At the MACE-MPA-0 (machine-learned potential) level, B2 AuZn (under uniaxial strain of -0.5% in the [111] direction) shows a lowest optical-branch frequency at the BZ center (negative for an imaginary mode) of 123.6 cm⁻¹.
At the r2SCAN level, LaSnH (space group Cmcm) shows a magnetic moment of 0.00 μ_B/atom.
According to HSE06, CsKPtP2 (space group Cmcm) has a calculated smallest direct band-gap energy Eg,dir of 1.61 eV.
In experiments on Cs2S (Pnma), the density is 4.19 g/cm³ (direct density measurement) and the cohesive energy is 2.74 eV per atom (heats of formation). According to r2SCAN, caesium sulphide (space group Fm-3m) has a density ρ of 3.64 g cm⁻³, a formation energy with respect to competing phases of -160 meV atom⁻¹ and an atomisation energy per atom of 2.67 eV/atom.
According to PBEsol with the coupling to phonons, RaAc3Bi4 (space group Pm-3m) has a Sommerfeld coefficient of 14.89 mJ/(mol K²).
According to r2SCAN, EuH3 (space group Fm-3m) has a formation enthalpy of -0.41 eV/atom.
According to LDA, the (010) surface of InGaSb2 (space group Cm) (5.7 Å film) (remark: doubtful: it includes the strain energy of another functional's geometry) has a specific surface energy of 0.39 J/m².
At the PBE level, Mg(HCO2)2 (space group I-42d) shows a volume per atom of 37.9 Å^3/atom.
At the PBE level, ThAsO (space group P4/nmm) shows a density ρ of 9.28 g cm⁻³, a formation energy with respect to competing phases of 201 meV atom⁻¹, an atomisation energy per atom of 6.39 eV/atom and a total DOS at the Fermi energy of 0.73 per eV per atom.
According to PET-OMAD-S (machine-learned potential), defect chalcopyrite zinc gallium sulfide (space group I-4) has a G_VRH of 30.67 GPa, a Young's modulus E in the Hill approximation of 75.43 GPa, an elastic constant C11 of 68.78 GPa, an elastic constant C12 of 31.39 GPa, an elastic constant C13 of 35.34 GPa and an elastic constant C33 of 78.25 GPa.
According to r2SCANh, BaHgO2 (space group P-31m) has a magnetic moment of 0.00 μ_B/atom.
At the r2SCAN+rVV10 level, CaGa2Br5Cl (space group Pnma) shows a volume per atom of 29.2 Å^3/atom.
According to r2SCAN, WSe2 doped to 10^20.3 cm⁻³ with niobium and grown at 1100 °C with the anion chemical potential a fraction 0.65 of the way from the anion-poor to the anion-rich limit has a decimal logarithm of the hole number density per cubic centimetre of 20.30, an acceptor ionization energy EA of 0.0823 eV and a thermodynamic supersaturation of -0.506 eV.
As measured, ZnO (P63mc) has a saturation moment per atom of 0.0045 μB (298 K, defect-induced, 480 nm sputtered oxygen-tuned film; thicker films diamagnetic, SQUID magnetometry). According to HSE06, wurtzite zinc(II) oxide (space group P6_3mc) has a magnetic moment of 0.00 μ_B/atom.
At the r2SCAN level, YBi3O4S2 (space group Pm) shows a density ρ of 7.98 g cm⁻³, a formation energy with respect to competing phases of 41 meV atom⁻¹ and an atomisation energy per atom of 4.46 eV/atom.
At the r2SCAN level, Pr2OSe2 (space group P21/c) (remark: 4f moments left out) shows a magnetic moment of 0.00 μ_B/atom.
At the r2SCAN level, KLiCd2As2 (space group P-3m1) shows a calculated VBM–CBM gap of 0.32 eV.
Experimentally, K (Im-3m) at ambient pressure has a volume of 72.23 Å³/atom (78 K, diffraction). At the r2SCAN level, K (space group Im-3m) (at 3 GPa) shows a volume per atom of 50.8 Å^3/atom.
According to r2SCAN+rVV10, SrYb2I6 (space group P-62m) has a density ρ of 6.25 g cm⁻³, a formation energy with respect to competing phases of 130 meV atom⁻¹ and an atomisation energy per atom of 3.36 eV/atom.
According to r2SCAN+U, FeTcF7 (space group P-1) has a magnetic moment of 0.00 μ_B/atom.
According to PBE, Zr2Sn (space group P4/nmm) has a density ρ of 7.21 g cm⁻³, a formation energy with respect to competing phases of 43 meV atom⁻¹, an atomisation energy per atom of 5.65 eV/atom and a total DOS at the Fermi energy of 0.72 per eV per atom.
According to rVV10, a two-dimensional (2D) nanosheet of niobium disulphide (parallel-stacked bilayer with S directly above non-interfacial S) has a near-Fermi-level density of states (DOS, window half-width ≈ 0.2 eV) of 0.649 states/eV per atom and a binding energy per unit area between the two layers of 0.469 J/m².
According to PBEsol, at 300 K with vibrations, Th2Pd3Ge4 (space group Cmcm) has a mean atomic volume at T = 300 K from the PBEsol functional with lattice vibrations of 19.33 Å^3/atom.
According to rev-vdW-DF2, BiSbSi2Se6 (space group R3) has a density ρ of 5.31 g cm⁻³ and a formation energy with respect to competing phases of -11 meV atom⁻¹.